Calculated properties

| Crystal | Space group | System | Functional | Result | experiment |
|---|---|---|---|---|---|
| SrZrO3 | Pnma | on the r2SCAN structure | QSGW with the vertex | calculated smallest direct band-gap energy E$_g$,dir 6.87 eV | - |
| BaCu$_2$As$_2$O$_8$ | #14 | - | HSE | calculated smallest direct band-gap energy E$_g$,dir 4.15 eV | - |
| CsUO3Cl | P21/m | - | HSE | calculated smallest direct band-gap energy E$_g$,dir 3.79 eV; calculated band gap with SOC 3.23 eV; calculated minimum direct band gap with spin-orbit coupling 3.23 eV | - |
| CsRaPSe4 | P21/m | - | r2SCAN+rVV10 | calculated smallest direct band-gap energy E$_g$,dir 1.80 eV; calculated band gap with SOC 1.79 eV | - |
| AuF$_2$ | #140 | - | HSE | calculated smallest direct band-gap energy E$_g$,dir 1.97 eV; calculated band gap with SOC 1.57 eV; calculated minimum direct band gap with spin-orbit coupling 1.57 eV | - |
| AlCaSiN$_3$ | #9 | - | optB88-vdW | calculated smallest direct band-gap energy E$_g$,dir 3.43 eV | AlCaSiN3 (alloy, Cmc21): band gap = 5.0 eV |
| C20H12Cl2HgN2 | P2/c | - | HSE | calculated smallest direct band-gap energy E$_g$,dir 2.85 eV; calculated band gap with SOC 2.83 eV; calculated minimum direct band gap with spin-orbit coupling 2.85 eV | - |
| Sc2SeS2 | Fddd | - | HSE | calculated smallest direct band-gap energy E$_g$,dir 1.60 eV; calculated band gap with SOC 1.55 eV | - |
| CaIrO3-type Fe$_2$O$_3$ | - | - | r2SCAN+U | calculated smallest direct band-gap energy E$_g$,dir 1.89 eV | Fe2O3 (corundum, R-3c): smallest direct gap = 2.58 eV (photoelectrochemical spectral response) |
| Ag2MnGeTe4 | Pmn21 | - | HSE | calculated smallest direct band-gap energy E$_g$,dir 0.96 eV; calculated band gap with SOC 0.86 eV | - |
| Bi$_2$Gd$_3$O$_8$ | #8 | - | r²SCAN | calculated smallest direct band-gap energy E$_g$,dir 0.26 eV; calculated band gap with SOC 0.10 eV | - |
| V$_2$NiO$_6$ | #12 | - | HSE | calculated smallest direct band-gap energy E$_g$,dir 3.71 eV | - |
| Ba$_4$Sb$_2$Te | #122 | - | HSE | calculated smallest direct band-gap energy E$_g$,dir 1.58 eV; calculated band gap with SOC 1.38 eV | - |
| Bi$_3$InSr$_3$ | #62 | - | HSE | calculated smallest direct band-gap energy E$_g$,dir 0.12 eV; calculated band gap with SOC 0.00 eV | - |
| C$_6$H$_{24}$I$_2$N$_4$O$_2$ | #14 | - | HSE | calculated smallest direct band-gap energy E$_g$,dir 5.47 eV; calculated band gap with SOC 5.30 eV; calculated minimum direct band gap with spin-orbit coupling 5.30 eV | - |
| Pb$_2$Cs$_2$Si$_2$O$_7$ | #164 | - | r²SCAN | calculated smallest direct band-gap energy E$_g$,dir 3.83 eV; calculated band gap with SOC 3.70 eV | - |
| Pu$_2$AgK$_3$O$_9$ | #164 | - | HSE | calculated smallest direct band-gap energy E$_g$,dir 2.10 eV | - |
| Yb$_2$LiNaF$_8$ | #63 | - | HSE | calculated smallest direct band-gap energy E$_g$,dir 6.67 eV | - |
| GaCd$_2$CuSe$_4$ | #121 | - | HSE | calculated smallest direct band-gap energy E$_g$,dir 1.36 eV; calculated band gap with SOC 1.26 eV | - |
| ZrKS$_2$F | #62 | - | HSE | calculated smallest direct band-gap energy E$_g$,dir 2.07 eV | - |
| InMgLiF$_6$ | #102 | - | HSE | calculated smallest direct band-gap energy E$_g$,dir 7.63 eV; calculated band gap with SOC 7.63 eV | - |
| Cs3NiCl5 | P-1 | - | HSE | calculated smallest direct band-gap energy E$_g$,dir 3.83 eV | - |
| Ag4GeO4 | P-1 | - | HSE | calculated smallest direct band-gap energy E$_g$,dir 1.06 eV; calculated band gap with SOC 0.97 eV; calculated minimum direct band gap with spin-orbit coupling 1.04 eV | - |
| NiVO$_9$P$_2$ | #62 | - | HSE | calculated smallest direct band-gap energy E$_g$,dir 1.34 eV | - |